Calculated properties

| crystal | space group | system | expt. | theory | remark | result |
|---|---|---|---|---|---|---|
| SrIr6Si4 | P-6m2 | - | - | a learned potential, on slabs that it relaxed and DFT didn't | - | Wulff-averaged surface energy from slabs optimized by a machine learning interatomic potential without DFT relaxation 2.37 J/m^2; surface area share of the dominant form in the equilibrium morphology (slabs relaxed by ML potential, not DFT) 51 %; equilibrium morphology flatness from MLFF-optimised slabs without DFT re-optimisation 1.08; equilibrium crystal shape (ECS) elongation from MLFF-relaxed slabs without DFT relaxation 1; Wulff shape sphericity (MLIP-relaxed slabs, no DFT relaxation) 0.96 |
| Fr3At2IBr3Cl3 | Cm | - | - | DFT-PBEsol | - | atomic volume 38 A^3/atom |
| BaYAgTe3 | Cmcm | substitutional Co impurity at the Y site (Co_Y), in the growth regime where the defect forms most readily | - | r2SCAN+rVV10 with HSE06 band edges | further charges may be stable | charge-state -1 formation energy (E_F at the VB maximum) 2.00 eV; charge-state -2 formation energy (E_F at the VB maximum) 3.00 eV |
| La3ScSe6 | R-3 | temperature: 300, mass of: Se, mass: 32.1 | - | Boltzmann equation in r2SCAN+rVV10, with Se's mass set to 32.1 | - | share of κ_lat due to interband phonon tunnelling at 300 K (r2SCAN, Boltzmann equation, mass substitution on one element) 8.54 %; Γ_4ph/Γ_total of heat-carrying phonons at 300 K (r2SCAN, BTE, mass of one element changed) 5.8 %; Λ_50 at 300 K (phonon BTE, r2SCAN, mass of one element changed) 75.3 nm; a-axis lattice thermal conductivity κ_lat at 300 K with mass substitution on one element (r2SCAN, phonon BTE) 2.49 W/m·K; phonon thermal conductivity along the b axis at T = 300 K from r²SCAN Boltzmann transport calculations with the mass of one atomic species modified 2.49 W/m·K; κ_L along c at 300 K (r2SCAN BTE, mass of one atomic species changed) 1.70 W/m·K |
| Sr2AlGeP | P2_1/m | substitutional N impurity at the Ge site (N_Ge) | - | r2SCAN+rVV10 with HSE06 band edges | - | number of unpaired electrons in the +1 charge state 0.00; number of unpaired electrons in the 0 charge state 1; number of unpaired electrons in the -1 charge state 0.00 |
| fluorite-type SrCl2 | - | T/K = 300 | - | r2SCAN+rVV10 | - | 100 × F_cubic/F_harmonic at classical thermal displacements 23; percentage contribution of four-phonon processes to the scattering of heat-carrying phonons 11; percent of lattice heat conduction due to interband phonon tunneling 7 |
| 1T-ZrSe2 | P-3m1 | r2SCAN+rVV10 optimized structure | smallest direct gap 1.61 eV | PBEsol-1/2 | - | calculated direct band gap 2.11 eV |
| amorphous Ti48Ni37Zr15 | - | - | - | DFT-r2SCAN | a learned potential made the glass | density 6.300 g/cm³; average coordination number 12.407; mean bond length ⟨d⟩ 2.807 Å; formation energy E_f -0.208 eV/atom |